Within DFT (r2SCAN), La<sub>4</sub>Se<sub>3</sub>SCl<sub>4</sub> in Pm, no. 6 (+1.2% biaxial strain in the (001) plane) is found to have a lowest ω<sub>opt</sub>(Γ) (< 0 if imaginary) of 51.10 cm-1, an ε<sub>∞</sub> (isotropic average) of 6.098 and a long-wavelength index of refraction (isotropic average) of 2.470.
Within DFT (r2SCAN), SrZnOTe in P2<sub>1</sub>2<sub>1</sub>2<sub>1</sub>, no. 19 is found to have a volume per atom of 23.1 Å3/atom.
Li<sub>3</sub>Fe<sub>4</sub>CrO<sub>8</sub> in C2/m, no. 12 was studied in r2SCAN+U, where its effective density of states in the valence band at 300 K equals 7.1e+19 cm⁻³, its valence-band separation E<sub>v1</sub> − E<sub>v2</sub> within the VBM spin channel equals 1.15 eV and its energy distance to the opposite-spin VBM equals 0.25 eV.
an Al<sub>0.25</sub>Ga<sub>0.75</sub>As<sub>0.8125</sub>P<sub>0.1875</sub>/GaAs heterostructure, strained to GaAs<sub>0.8125</sub>P<sub>0.1875</sub> (001) was studied in HSE06 + spin-orbit coupling, where its CBM of GaAs relative to Al<sub>0.25</sub>Ga<sub>0.75</sub>As<sub>0.8125</sub>P<sub>0.1875</sub> equals -0.252 eV, its VBM of Al<sub>0.25</sub>Ga<sub>0.75</sub>As<sub>0.8125</sub>P<sub>0.1875</sub> relative to GaAs equals -0.252 eV, its calculated band gap of Al<sub>0.25</sub>Ga<sub>0.75</sub>As<sub>0.8125</sub>P<sub>0.1875</sub> equals 1.852 eV and its calculated band gap of GaAs equals 1.348 eV.
LiAgTe in I-4c2, no. 120 (no spin) was studied in r2SCAN+rVV10, where its formation enthalpy equals -0.60 eV/atom.
Within r2SCAN+rVV10, from the optical spectrum, Ta4W in I4/m is found to have a free-carrier plasma frequency ω<sub>p</sub> of 6.67 eV.
Within DFT (LDA), CdTeSe<sub>2</sub> in C2/m, no. 12 is found to have a N(E) within ~0.2 eV of E<sub>F</sub> of 0.158 states/eV per atom.
Pm-3m Ni3Si(110) on I-42d AgGaS2(101) was studied in r2SCAN+rVV10 with HSE06 band edges (remark: this method failed a lab check: a barrier's change between two metals on one substrate), where its n-SBH equals 1.03 eV and its p-SBH equals 1.24 eV.
Within DFT (r2SCAN), MgMnIn4S8 in R3m is found to have a per-axis rms displacement of Mg atoms from equilibrium at 298 K of 0.107 Å, a per-axis rms displacement of Mn atoms from equilibrium at 298 K of 0.121 Å, a per-axis rms displacement of In atoms from equilibrium at 298 K of 0.107 Å and a per-axis rms displacement of S atoms from equilibrium at 298 K of 0.101 Å.
Sc<sub>5</sub>BiSe<sub>4</sub> in Immm, no. 71 (+1% biaxial strain in the (001) plane) was studied in optB88-vdW, where its calculated band gap equals 0.00 eV.
TaNb<sub>2</sub>Se<sub>6</sub>H<sub>3</sub> in Cm, no. 8 (Cm order with 33% unlike pairs) was studied in HSE06+D3, where its density equals 6.998 g/cm^3, its average nearest-neighbor distance equals 2.287 Å, its a-axis lattice constant equals 5.876 Å, its lattice parameter b equals 10.18 Å, its cell length c equals 13.53 Å and its angle between the a and c axes of the conventional cell equals 98.33 °.
Within DFT (r2SCAN), Ga<sub>5</sub>As<sub>2</sub>Sb<sub>3</sub> in I-4m2, no. 119 (+1.6% uniaxial strain along [110]) is found to have a volume per atom of 26.5 Å3/atom.
When Pb0.8Sn0.2S (alloy, Pnma) is measured, the band gap is 1.22 eV (295 K, diffuse reflectance). Pb4SnS5 in I4/mmm was studied in HSEsol, where its calculated band gap equals 0.22 eV.
Within DFT (r2SCAN), double perovskite La<sub>2</sub>MgZrO<sub>6</sub> (at 600 K) is found to have a cubic anharmonicity of the forces at classical thermal amplitudes as a percentage of the harmonic term of 20, a four-phonon scattering as a percentage of all scattering of heat-carrying phonons of 12 and a tunnelling contribution as a percentage of thermal conductivity of 30.
P-3m1 Pr2O2S(0001) on I-42d CuGaSe2(101) was studied in r2SCAN+rVV10, where its ideal work of separation equals 0.473 J/m2, its smallest cross-interface atomic separation equals 1.94 Å and its interface dipole potential step ΔV equals -1.03 eV.
Within DFT (r2SCAN), Ca<sub>2</sub>Ag<sub>7</sub>In<sub>12</sub> in P-6, no. 174 is found to have a ρλ along the worst axis of 27.0 ×10⁻¹⁶ Ω m².
Within r2SCAN+rVV10, amorphous Ge43Si21S36 (remark: a learned potential made the glass; this method failed its lab check; its conductivities tend to be low) is found to have a κ<sub>AF</sub> at 100 K of 0.226 W/m·K, a κ<sub>AF</sub> at 150 K of 0.255 W/m·K, a κ<sub>AF</sub> at 200 K of 0.269 W/m·K, a κ<sub>AF</sub> at 250 K of 0.276 W/m·K, a κ<sub>AF</sub> at 400 K of 0.285 W/m·K and a κ<sub>AF</sub> at 500 K of 0.287 W/m·K.
ScAu<sub>4</sub>Zn<sub>6</sub> in P-6m2, no. 187 was studied in DFT (r2SCAN), where its unscreened Drude plasma energy equals 5.64 eV, its unscreened plasma energy (minimum over polarisation directions) equals 5.32 eV, its lowest plasmon energy equals 10.42 eV, its plasmonic figure of merit −ε′/ε″ at 633 nm equals 0.81, its solar-weighted absorptance of an optically thick sample equals 25 % and its daylight transmittance of a 10 nm film equals 19 %.
Sr<sub>5</sub>CrN<sub>5</sub> in C2/m, no. 12 was studied in DFT (r2SCAN), where its splitting of the top two valence bands equals 0.74 eV.
Nb<sub>4</sub>Ru<sub>2</sub>Co<sub>3</sub>Pt<sub>3</sub> in R-3m, no. 166 (2 + 2 superlattice) was studied in DFT (r2SCAN), where its total magnetic moment per atom equals 0.54 μ_B/atom.
Ca<sub>3</sub>LaZn<sub>8</sub> in R3m, no. 160 was studied in DFT (r2SCAN), where its average Ca Bader charge equals 1.29 e, its average La Bader charge equals 1.14 e and its average Zn Bader charge equals -0.63 e.
Li<sub>2</sub>PtF<sub>6</sub> in P4<sub>2</sub>/mnm, no. 136 was studied in DFT (r2SCAN), where its bulk modulus K equals 57 GPa.
Nb<sub>2</sub>Ru<sub>6</sub>B(331) in Fm-3m, no. 225 was studied in r2SCAN+rVV10, where its surface energy σ equals 3.35 J/m2.
Rb2AgNbS4 in Fddd was studied in r2SCAN+rVV10, where its elastic shear modulus equals 9.8 GPa, its Young modulus equals 25.5 GPa, its Poisson's ratio σ equals 0.29, its density equals 3.59 g/cm^3, its bulk modulus B equals 19.2 GPa and its universal anisotropy factor A<sub>U</sub> equals 1.6.